Computed values

Within r²SCAN+U+rVV10, K3Fe5F15 (Pbam) is found to have a ρ of 3.56 g cm⁻³, a decomposition energy (negative if stable) of 13 meV atom⁻¹ and a DOS(EF) of 0.16 per eV per atom.

The (010) surface of PtGe2 (Pnnm) (6.2 Å film) was studied in DFT-PBEsol, where its avg. NN distance rNN equals 2.468 Å, its vertical distance between the film's topmost and bottommost nuclei equals 4.641 Å and its minimum atomic pair distance r_min equals 2.467 Å.

Experiment gives TlGdSe2 (monoclinic) a density of 7.13 g/cm³ (X-ray). TlGdSe2 (R-3m) was studied in r²SCAN+rVV10, where its ρ equals 7.42 g cm⁻³, its decomposition energy (negative if stable) equals -45 meV atom⁻¹ and its cohesive energy equals 4.59 eV atom⁻¹.

Within DFT (r2SCAN), LuCoSn (Pnma) is found to have a calculated Eg of 0.00 eV.

NiAs-type PtSb (P63/mmc) (wavelength: 1064, thickness: 10) was studied in PBEsol, for the best-conducting or the mean polarisation (remark: above a zero of ε1 at 3.31 eV that is too damped to count), where its lowest plasmon energy for the most conductive or the average polarisation equals 16.90 eV.

Within PET-OMAD-S (machine-learned potential), a neutral Ga-site vacancy in GaAlAsBi (R3m) (28-atom cell, from the pure elements) is found to have a defect formation energy of 1.63 eV.

Within DFT-PBE, Nb3Ir (Pm-3n) is found to have an electronic density of states near the Fermi level (within about 0.2 eV) of 0.659 states/eV per atom.

Within VASP (PBEsol with hybrid band edges), SnSe with 10^18.8 sodium dopant atoms per cubic centimetre, synthesized at 300 °C with the anion share set to 0.7 is found to have a log₁₀(p/cm⁻³) of 18.80, a log10 of the compensating charge density in e/cm³ of 13.74, a common logarithm of the solubility per cubic centimeter of 19.20 and a supersaturation in energy terms of -0.0949 eV.

In experiments on unstrained GeTe (rhombohedral, R3m), the bulk modulus is 38.7 GPa (ceramic, 300 K, derived from ultrasonic sound velocities). Within DFT-PBEsol, alpha-germanium telluride (-2% biaxial strain in the (0001) plane) is found to have a bulk modulus K of 46 GPa.

Pd5InGe (I4mm) was studied in DFT (r2SCAN), where its magnetic moment per atom equals 0.00 μB/atom.

BaNi2F7 (R-3m) was studied in r²SCAN+U (remark: the magnetic order is undecided), where its largest atom-resolved magnetic moment equals 1.74 μ_B, its saturation magnetic polarisation Js equals 0.25 T and its lowest energy among non-FM spin configurations, referenced to FM equals 0.0 meV per magnetic atom.

Within MACE-MPA-0 (machine-learned potential), CaF2-type nickel disilicide (-2.25% uniaxial strain along [110]) is found to have a lowest optical phonon frequency at Γ (imaginary shown as negative) of 259.0 cm^-1.

Within PET-OMAD-S (machine-learned potential), InBNP (P3m1) (remark: without LO-TO splitting) is found to have a highest optical phonon frequency at Γ of 898 cm^-1.

ATO-type SiO2 at 355 K and 1.6 bar (Xe alone) was studied in VASP (rev-vdW-DF2), where its diffusion barrier equals 0.601 RT and its log10(KH [mmol g⁻¹ bar⁻¹]) equals 1.13.

Within r²SCAN+rVV10, ordered Hg0.5Zn0.5Te (I-42d) is found to have a formation energy of -0.34 eV atom⁻¹.

Within hybrid DFT (HSE06), Na4CaBi2 (R-3m) is found to have a calculated direct gap Eg^dir of 0.47 eV.

Measurements on Ca2CdP2 (Cmc21) find an optical gap of 1.98 eV (at an unstated temperature, by optical measurements). Ca2CdP2 (Cmc21) was studied in hybrid DFT (HSE06), where its calculated Eg equals 2.01 eV.

Within PET-OMAD-S (machine-learned potential), KAg3Br4 (Pm-3m) is found to have a Voigt–Reuss–Hill shear modulus of 10.67 GPa, a modulus of elasticity (Hill average) of 29.51 GPa, a highest zone-center phonon frequency of the computed cell of 231.9 cm^-1, a VRH Poisson's ratio of 0.383, a longitudinal wave velocity of the polycrystalline aggregate of 3.160 km/s and a transverse elastic wave velocity in the polycrystal of 1.376 km/s.

Li2Si6O13 (Ccc2) was studied in r²SCAN+rVV10, where its volume equals 12.5 Å^3/atom.

Ba2CaUO6 (Fm-3m) was studied in DD-r²SCANH with spin-orbit coupling, where its calculated Eg equals 4.81 eV.

As measured, LaAg (Pm-3m) has a volume of 26.58 Å³/atom (diffraction). LaAg (Pm-3m) was studied in rSCAN, where its volume equals 27.8 Å^3/atom.

Within DFT (r2SCAN), TiAl3-type TaPd3 is found to have a ρ(300 K) for 8 nm × 8 nm wire from r2SCAN of 21.5 uOhm cm.

Within DFT (r2SCAN), Li2SiS3 (Cmc21) (remark: without LO-TO splitting) is found to have a highest optical phonon frequency at Γ of 593 cm^-1.

Experimentally, ZrNCl (R-3m) has a highest zone-centre phonon of 605 cm⁻¹ (Raman scattering). α-ZrNCl (Pmmn) was studied in PBE+D3(BJ) (remark: without LO-TO splitting), where its highest optical phonon frequency at Γ equals 646 cm^-1.

Within r²SCAN+rVV10, Lu3ScTe6 (C2/m) is found to have a ρ of 6.93 g cm⁻³, a decomposition energy (negative if stable) of 54 meV atom⁻¹ and a cohesive energy of 4.77 eV atom⁻¹.

Within DFT-PBE, SrLaRh (P-3m1) is found to have a volume of 38.6 Å^3/atom.

In the lab, AlH3 (R-3c) shows an optical gap of 3.72 eV (powder, UV-vis diffuse reflectance absorption edge). alpha-alane (aluminum hydride) was studied in GW (G0W0@PBE), where its calculated minimum direct band gap equals 4.709 eV.

Experiment gives CoCl2 (R-3m) a density of 3.37 g/cm³ (298 K) and a cohesive energy of 3.42 eV per atom (heats of formation). cobalt chloride (Imma) was studied in r²SCAN+rVV10, where its ρ equals 3.53 g cm⁻³, its decomposition energy (negative if stable) equals 11 meV atom⁻¹ and its cohesive energy equals 3.60 eV atom⁻¹.

La2Bi (I4/mmm) was studied in DFT-PBE, where its ρ equals 7.82 g cm⁻³, its decomposition energy (negative if stable) equals -6 meV atom⁻¹, its cohesive energy equals 4.42 eV atom⁻¹ and its DOS(EF) equals 1.48 per eV per atom.

Within DFT (r2SCAN), Fe2MnAl (Fm-3m) is found to have a ρ of 6.47 g cm⁻³, a cohesive energy of 4.05 eV atom⁻¹ and a DOS(EF) of 0.81 per eV per atom.

Within r²SCAN+D4, Ta2BSe2 (R-3m) is found to have a current spin polarization (I_maj − I_min)/(I_maj + I_min) of 0.0 %, a root-mean-square Fermi speed ⟨v_F²⟩^(1/2) of 3.98 10⁵ m/s, a ħω_p (minimum over directions) of 2.88 eV, a maximum plasma frequency over all directions of 4.01 eV, a resistivity–mean free path product of 19.3 10⁻¹⁶ Ω m² and a ρλ figure of merit along the optimum axis of 13.6 10⁻¹⁶ Ω m².

Within DFT-PBEsol, ordered In0.5Al0.5N (R3m) (-0.8% biaxial strain in the (0001) plane) is found to have a cell parameter a of 3.275 Å, a cell parameter along the c axis of 16.46 Å, a ρ of 5.534 g cm⁻³, an avg. NN distance rNN of 1.946 Å, a shortest center-to-vertex distance in the N coordination polyhedron of 1.859 Å and a maximum first-shell N–neighbour separation r_max of 2.171 Å.